Computed values

| formula | symmetry | functional | polycrystalline shear modulus G [GPa] | isotropic modulus of elasticity E [GPa] | Poisson's ratio (polycrystalline average) | second-order elastic constant C11 [GPa] | second-order elastic constant C12 [GPa] | second-order elastic constant C13 [GPa] | measured |
|---|---|---|---|---|---|---|---|---|---|
| B1 BaS | - | BEEF-vdW | 24.2 | 60.4 | 0.249 | 87.6 | 16.2 | 16.2 | - |
| spinel Co3O4 | - | r²SCANh | 93.2 | 246 | 0.323 | 318 | 188 | 188 | shear modulus = 83.7 GPa (polycrystal, 295 K, resonant ultrasound spectroscopy), Young's modulus = 219 GPa (polycrystal, 295 K, resonant ultrasound spectroscopy), Poisson's ratio = 0.308 (polycrystal, 295 K, resonant ultrasound spectroscopy) |
| Ca2Fe2O5 | Pnma | optB88-vdW | 49.8 | 132 | 0.328 | 187 | 94.7 | 90.6 | - |
| gray antimony (Sb) | - | r²SCAN+D3 | 29.3 | 70.6 | 0.205 | 105 | 25.3 | 22.7 | shear modulus = 20 GPa (trigonal), Young's modulus = 78 GPa (rhombohedral), Poisson's ratio = 0.33 (rhombohedral, polycrystal, derived from measured elastic moduli), C11 = 101.3 GPa (single crystal, 295 K), C12 = 34.5 GPa (single crystal, 295 K), C13 = 26.15 GPa (trigonal, single crystal) |